Computed values

## Cs2LiScCl6 [Fm-3m]
HSE06 results
calculated smallest direct gap: 5.398 eV

## Mg2ZnN2 [I4/mmm]
r2SCAN results
F_vib including zero-point energy at 50 K: 65 meV/atom
F_vib including zero-point energy at 100 K: 64 meV/atom
F_vib including zero-point energy at 200 K: 56 meV/atom
F_vib including zero-point energy at 298 K: 40 meV/atom
F_vib including zero-point energy at 600 K: -44 meV/atom
F_vib including zero-point energy at 1000 K: -211 meV/atom

## DyMn2Si2 [I4/mmm]
r2SCAN results
mean atomic volume: 15.7 Å³/atom

## ordered Au3In0.5Al1.5 [P21/m]
r2SCAN results
average partial charge on gold by Bader partitioning: -1.09 e
average partial charge on indium by Bader partitioning: 0.73 e
average partial charge on aluminum by Bader partitioning: 1.95 e

## Y4SnC2Bi [P-6m2]
r2SCAN results
second-order elastic constant C11: 151 GPa
second-order elastic constant C12: 50.7 GPa
second-order elastic constant C13: 49.9 GPa
second-order elastic constant C33: 158 GPa
second-order elastic constant C44: 46.9 GPa

## (010)-oriented ScPd6Ga2 surface [C2/m], thickness t = 4.5 Å
r2SCAN+SOC results
E_vac − EF: 4.47 eV

## Sc5Si2Sb2 [Cmce]
r2SCAN results
reflectance at a wavelength of 450 nm: 42 %
reflectance at a wavelength of 550 nm: 43 %
reflectance at a wavelength of 633 nm: 47 %
reflectance at a wavelength of 650 nm: 48 %

## ZnMnGeO4 [Pnma], evaluated at temperature T = 300 K
r2SCAN+U results
median speed of heat-carrying phonons along the lowest-κ direction: 2.0 km s⁻¹
median heat-carrier lifetime in the least thermally conductive direction: 6.3 ps

## BaGdAuTe3 [Cmcm]
HSE06 results
calculated smallest valence-to-conduction band separation at the same k-point: 1.43 eV
calculated band gap with SOC: 0.97 eV

## ordered Mg0.25Cd0.75Te [P-43m]
r2SCAN with spin–orbit coupling results
intrinsic carrier density at 900 K: 3.5e+15 per cm³

## ScCo5 [P6/mmm]
r2SCAN results
D_calc: 7.26 g/cm³

## YPaN2Te [I4mm]
r2SCAN shifted to the HSE06 gap results
refractive index at 589 nm (E ⊥ c): 3.65
refractive index along the c axis at 589 nm: 3.21

## Cm2TeI2 [R-3m]
r2SCAN+rVV10 results
formation energy with SOC: -1.377 eV atom⁻¹
D(EF) with spin-orbit interaction: 0.33 per eV per atom

## TbRh2Si2 [I4/mmm]
r2SCAN results
volume-specific absorption cross-section σ_abs/V of a small sphere in H₂O (400–700 nm): 22 μm²/μm³
volume-specific absorption cross-section σ_abs/V of a small sphere in H₂O (700–1350 nm): 4.8 μm²/μm³

## KZn(BH4)3 [R3]
r2SCAN with spin–orbit coupling results
magnitude of the valence-band spin splitting: 3 meV
spin-splitting energy ΔE (CB): 0.00 meV

## ScS [P63/mmc]
HSE06 results
calculated electronic band gap: 0.00 eV
measured: ScS (Fm-3m): band gap = 0 eV (metallic, no gap)